{"compound": "orthorhombic La₂SnSb", "space_group": "Cmcm, no. 63", "method": "r2SCAN+rVV10", "resistivity times mean free path along worst axis [×10⁻¹⁶ Ω m²]": 66.0}
{"compound": "hexagonal YNiSb", "space_group": "P6₃/mmc, no. 194", "method": "PBEsol", "elastic constant C44 [GPa]": 51.29, "Poisson's ratio (Hill average)": 0.314, "longitudinal speed of sound in a polycrystal [km/s]": 4.598, "transverse speed of sound in a polycrystal [km/s]": 2.394, "elastic Debye temperature [K]": 292.1}
{"compound": "Be2Sn2PAs3", "space_group": "C2", "method": "r2SCAN", "lowest optical phonon at the zone centre (negative if imaginary) [cm⁻¹]": 87.92}
{"compound": "rhombohedral MgMnIn₄S₈", "space_group": "R3m, no. 160", "method": "r2SCAN", "bulk modulus [GPa]": 73}
{"compound": "rhombohedral Th₄CSe₃", "space_group": "R3̄m, no. 166", "method": "PBEsol with the coupling to phonons", "Sommerfeld coefficient γ [mJ/(mol K²)]": 17.84}
{"compound": "HfO₂ (hafnium oxide)", "system": "diffusion of interstitial Li, monoclinic, q=+1", "method": "RPA+ on HSE06's orbitals", "remark": "this method missed its lab check", "migration barrier (within the (1 0 0) plane) [eV]": 1.29}
{"compound": "tetragonal Ag₂BeSnTe₄", "space_group": "I4̄, no. 82", "system": "temperature: 300", "method": "r2SCAN+rVV10", "lattice thermal conductivity along c at 300 K by the Boltzmann equation in r2SCAN [W/(m K)]": 1.49}
{"compound": "Ruddlesden-Popper strontium orthotitanate", "method": "SevenNet-0 (machine-learned potential)", "volume [Å³/atom]": 14.0, "experimental value": "volume = 13.58 Å³/atom (diffraction)"}
{"compound": "monoclinic Sc₂AuSi₂", "space_group": "C2/m, no. 12", "method": "r2SCAN", "absorption of a small sphere in water (400 to 700 nm) [μm²/μm³]": 14, "absorption of a small sphere in water (700 to 1350 nm) [μm²/μm³]": 6.8}
{"compound": "monoclinic InAl₂As₂Sb", "space_group": "Pm, no. 6", "method": "PBEsol", "lowest optical phonon at the zone centre (negative if imaginary) [cm⁻¹]": 26.15}
{"compound": "monoclinic Cu₂SnTe₃", "space_group": "Cm, no. 8", "system": "I_Te defect (next to 3 Cu and 1 Sn), 1 in 15", "method": "HSE06", "substitution energy [eV]": 0.42}
{"compound": "SrHfV2O8", "space_group": "C2/m", "method": "r2SCAN", "electron density of states mass [m_e]": 1.5, "effective density of conduction states at 300 K [per cm³]": 4.6e+19, "distance to the next conduction band [eV]": 0.36, "hole mass [m_e]": 2.4, "hole density of states mass [m_e]": 3.2, "effective density of valence states at 300 K [per cm³]": 1.4e+20}
{"compound": "monoclinic Y₄Al₂O₉ (YAM)", "space_group": "P2₁/c, no. 14", "system": "compare: mixture", "method": "PBEsol", "volume in PBEsol [Å³ per atom]": 13.42, "formation energy in PBEsol [eV per atom]": -3.460, "experimental value": "volume = 13.60 Å³/atom (293 K, diffraction)"}
{"compound": "CsScCdI6", "space_group": "P312", "method": "evGW0@r2SCAN", "calculated band gap [eV]": 4.78}
{"compound": "Fm-3m BaO(100) on Fm-3m LiF(100)", "method": "r2SCAN+rVV10", "work of separation [J/m²]": 0.630, "shortest distance across [Å]": 2.01, "interface dipole [eV]": -0.999}
{"compound": "monoclinic Rb₂AuCuSe₂", "space_group": "C2/m, no. 12", "system": "+2% uniaxial strain along [001], other dimensions held", "method": "SevenNet-0 (machine-learned potential)", "energy relative to the unstrained cell [meV/atom]": 1.382, "uniaxial stress, positive in tension [GPa]": 0.625}
{"compound": "BaGeO3", "space_group": "P-1", "method": "r2SCAN", "electrons per atom (filled shells, Ba 5p)": 5.9, "band centre from the valence band top (filled shells, Ba 5p) [eV]": -9.95, "electrons per atom (filled shells, Ge 4s)": 0.5, "band centre from the valence band top (filled shells, Ge 4s) [eV]": -6.52, "electrons per atom (filled shells, Ge 4p)": 1.0, "band centre from the valence band top (filled shells, Ge 4p) [eV]": -3.34}
{"compound": "monoclinic Ba₂ZnBiSb", "space_group": "P2₁/m, no. 11", "method": "r2SCAN+rVV10", "field gradient Vzz (Zn) [×10²¹ V/m²]": -3.18, "field gradient's asymmetry (Zn)": 0.05, "quadrupole coupling size (Zn) [MHz]": 9.38, "highest NQR line (Zn) [MHz]": 2.81, "field gradient Vzz (Bi) [×10²¹ V/m²]": -28.9, "field gradient's asymmetry (Bi)": 0.95}
{"compound": "monoclinic Ba₂GeTe₂S₂", "space_group": "P2₁/m, no. 11", "system": "(001) face, outermost layer Ba, subsurface Te and 2 S", "method": "r2SCAN+rVV10", "tensile surface stress averaged over directions [N/m]": 0.2}
{"compound": "Ta2W3Ti4", "space_group": "P-3m1", "method": "PBEsol", "energy of formation [eV/atom]": 0.05}
{"compound": "trigonal Nb₄Mo₃Ni₂", "space_group": "P3̄m1, no. 164", "method": "r2SCAN+rVV10", "volume [Å³/atom]": 15.5}
{"compound": "triclinic Cu₂PS₅", "space_group": "P1, no. 1", "method": "r2SCAN+rVV10 shifted to the HSE06 gap", "calculated onset above band gap [eV]": 0.11, "onset of direct absorption at 10 per μm [eV]": 1.16, "efficiency of an ideal solar cell 0.5 μm thick by direct absorption [%]": 29.3}
{"compound": "rhombohedral InZrSeS", "space_group": "R3m, no. 160", "method": "r2SCAN", "nearest neighbours (Zr–S) [Å]": 2.59, "nearest neighbours (Zr–Se) [Å]": 2.69, "nearest neighbours (In–S) [Å]": 3.31}
{"compound": "cubic V₃Co", "space_group": "Pm3̄n, no. 223", "system": "Sb_Co defect, 1 in 8", "method": "HSE06", "substitution energy [eV]": 0.60}